Computed values

Q: What does r2SCAN with the coupling to phonons give for Heusler ScAu₂Al?
A: The r2SCAN Sommerfeld coefficient is 10.58 mJ/(mol K²).
As measured, it has a Sommerfeld coefficient of 10 mJ/(mol K²) (roughly, below about 0.9 K, from the heat capacity, on a polycrystal).

Task: estimate the r2SCAN with the coupling to phonons result for CsC₈ (cesium graphite) (P6/mmm, #191).
Answer: r2SCAN Sommerfeld coefficient 6.35 mJ/(mol K²)
As measured, CsC8 (phase not stated) has a Sommerfeld coefficient of 5.67 mJ/(mol K²) (low-temperature specific heat).

Q: What does r2SCAN with the coupling to phonons give for cubic Laves phase LaAl2 (Fd-3m)?
A: The r2SCAN Sommerfeld coefficient is 6.97 mJ/(mol K²).
In experiments on LaAl2 (Fd-3m), the Sommerfeld coefficient is 11.01 mJ/(mol K²) (cubic Laves, specific heat).

Q: What does r2SCAN with the coupling to phonons give for AlB2-type NbB2 (P6/mmm)?
A: The r2SCAN Sommerfeld coefficient is 4.24 mJ/(mol K²).
Measurements on it find a Sommerfeld coefficient of 2.22 mJ/(mol K²) (roughly, below 10 K, by relaxation calorimetry, on a polycrystal).

Q: What does r2SCAN with the coupling to phonons give for KOs₂O₆ (Fm3̄m, #225)?
A: The r2SCAN Sommerfeld coefficient is 10.85 mJ/(mol K²).
In experiments on KOs2O6 (Fd-3m), the Sommerfeld coefficient is 70.02 mJ/(mol K²) (by heat-relaxation calorimetry, on a single crystal).

Q: What does r2SCAN with the coupling to phonons give for YIr₂Si₂ (I4/mmm, #139)?
A: The r2SCAN Sommerfeld coefficient is 6.34 mJ/(mol K²).
Experiment gives YIr2Si2 (P4/nmm) a Sommerfeld coefficient of 8 mJ/(mol K²) (from the heat capacity, on a polycrystal).

Task: estimate the r2SCAN with the coupling to phonons result for LaGa₂ (P6/mmm, #191).
Answer: r2SCAN Sommerfeld coefficient 5.43 mJ/(mol K²)
Experimentally, LaGa2 (P6/mmm) has a Sommerfeld coefficient of 5.1 mJ/(mol K²) (specific heat).